Calculated properties

film of Pd(001) on ZrSi(111); r2SCAN+rVV10; interfacial separation 0.88 Å
CoScC2 (Amm2); r2SCAN meta-GGA; incompressibility 193 GPa
GaRu2Pa (P4/mmm); r2SCAN meta-GGA; G 52 GPa; Young's modulus E 144 GPa
NiPt3Si4 (Pm), (001) surface, no spin; GGA-PBEsol; surface energy 1.6 J m⁻²
YBi3Ru4O14 (R-3m); r2SCAN meta-GGA; total spin moment M_spin with spin–orbit coupling (SOC) 0.34 μB per formula unit
CuZr2GeSi3(171) surface (Cmcm); r2SCAN meta-GGA; surface energy 1.7 J m⁻²
BaNpO2(PO4)·H2O (P21/c); r2SCAN meta-GGA; total magnetic moment per atom 0.0 Bohr magnetons per atom
ZnIn5Se8 (F-43m); r2SCAN+rVV10; small-sphere absorption in water over the 400–700 nm range 3.0 μm²/μm³; small-sphere absorption in water over the 700–1350 nm range 7.0 μm²/μm³
Al2AgNi3Hf2 (P3m1); r2SCAN meta-GGA; unscreened free-electron (Drude) plasma energy 3.42 eV; smallest eigenvalue of the unscreened plasma frequency tensor 1.32 eV; lowest plasmon energy ħω_pl 15.27 eV; fraction of incident sunlight absorbed by an opaque specimen 49 %; visible transmittance T_vis at a film thickness of 10 nm 28 %; width of the hyperbolic frequency range 0.08 eV
Sn2NiCu4Ag (Pm); GGA-PBEsol; density of states within about 0.2 eV of the Fermi energy 0.384 states/eV per atom
CsAgCl2 (P4/nmm); rev-vdW-DF2; volume 31 A^3/atom; vs lab value: CsAgCl2 (Cmcm): volume = 29.84 Å³/atom (diffraction)
Sn2Pb2S3Se (P4mm); DFT-LDA (remark: doubtful: it includes the strain energy of another functional's geometry); enthalpy of formation -0.5 eV atom⁻¹